Computed values

## Ba₃IrO₆ in I4/m, no. 87
hybrid DFT (HSE06) results
calculated bandgap energy: 2.00 eV

## SrCaAlNbO₆ in F4̄3m, no. 216
hybrid DFT (HSE06) results
calculated bandgap energy: 4.61 eV

## VFeBeGa in F-43m
DFT (r2SCAN) results
calculated bandgap energy: 0.00 eV

## MgFeO(PO4) in Cc
hybrid DFT (HSE06) results
calculated bandgap energy: 3.57 eV

## CsMg₄SbP₂ in P4/mmm, no. 123
hybrid DFT (HSE06) results
calculated bandgap energy: 1.62 eV

## Cd3Hg3Se2Te2S2 in Cm
hybrid DFT (HSE06) results
calculated bandgap energy: 0.64 eV

## C₇H₁₃NO₄ in Pc, no. 7
hybrid DFT (HSE06) results
calculated bandgap energy: 6.61 eV

## BaCa₂S₃ in Immm, no. 71
DFT (PBEsol) results
calculated bandgap energy: 1.75 eV

## CaP₃ (calcium triphosphide) in C2/m, no. 12
DFT (r2SCAN) results
calculated bandgap energy: 0.30 eV

## TaRh₂ in I4₁/amd, no. 141, (001) slab, d_slab = 12.0 Å
hybrid DFT (HSE06) results
calculated bandgap energy: 0.00 eV

## MnCuAu₄ in C2/m, no. 12
DFT (r2SCAN) results
calculated bandgap energy: 0.00 eV

## Mg₂BeSi₃P₆ in I4̄2d, no. 122
GW (G0W0 from r2SCAN) results
calculated bandgap energy: 2.26 eV

## CoCu₇ in Fmmm, no. 69
hybrid DFT (HSE06) results
calculated bandgap energy: 0.00 eV

## MgB₂C in Cmmm, no. 65
DFT (r2SCAN) results
calculated bandgap energy: 0.00 eV

## La₆RhIr₂ in C2/c, no. 15
DFT (r2SCAN) results
calculated bandgap energy: 0.00 eV

## Sn2ZrF8 in C2/m, +2.4% biaxial strain in the (001) plane, other dimensions held
hybrid DFT (HSE06) results
calculated bandgap energy: 5.20 eV

## VC in P-6m2
HISS results
calculated bandgap energy: 0.00 eV
lab value: VC (NaCl type, Fm-3m): band gap = 0 eV (a metal, no gap)

## Sr₃NBi in P6₃/mmc, no. 194
WC results
calculated bandgap energy: 0.16 eV
lab value: Sr3NBi (Pm-3m): optical gap = 0.89 eV (at an unstated temperature, by diffuse reflectance, on a powder)

## Y2NiP2 in P63/mmc
hybrid DFT (HSE06) results
calculated bandgap energy: 0.00 eV

## ZrRuI₆ in P31m, no. 157
DD-r2SCANH results
calculated bandgap energy: 2.66 eV

## ordered MnS₀.₇₅Se₀.₂₅ in Cm, no. 8, cell parameters taken from Cd₄S₃Se
HISS results
calculated bandgap energy: 2.27 eV

## GdLuV₂O₈ in I4̄m2, no. 119
hybrid DFT (HSE06) results
calculated bandgap energy: 4.47 eV

## FrRb₃I₄ in Cmmm, no. 65
hybrid DFT (HSE06) results
calculated bandgap energy: 4.77 eV

## huntite CaMg₃(CO₃)₄
GW (G0W0 from r2SCAN) results
calculated bandgap energy: 9.04 eV

## HP1-silicon disulfide in P2₁/c, no. 14, uniaxial [001] strain of -3.6%
HSE06+D3 results
calculated bandgap energy: 4.38 eV

## K₂Ta₄O₁₁ in R3̄c, no. 167
DFT (r2SCAN) results
calculated bandgap energy: 3.87 eV

## C₁₂H₉F₆N₄P in P2₁, no. 4
hybrid DFT (HSE06) results
calculated bandgap energy: 4.80 eV

## TiPt₇ in P6̄m2, no. 187
vdW-DF2 results
calculated bandgap energy: 0.00 eV

## Fr₃Sn₂Br₇ in I4/mmm, no. 139
hybrid DFT (HSE06) results
calculated bandgap energy: 1.32 eV

## NbNi6Cu5 in P2/m
DFT (r2SCAN) results
calculated bandgap energy: 0.00 eV

## Nb₈Pt in I4/mmm, no. 139, (100) slab, d_slab = 9.7 Å
DFT (r2SCAN) results
calculated bandgap energy: 0.00 eV

## Tl₂Hg₂PaI₆ in C2/m, no. 12
r2SCAN+rVV10 results
calculated bandgap energy: 1.14 eV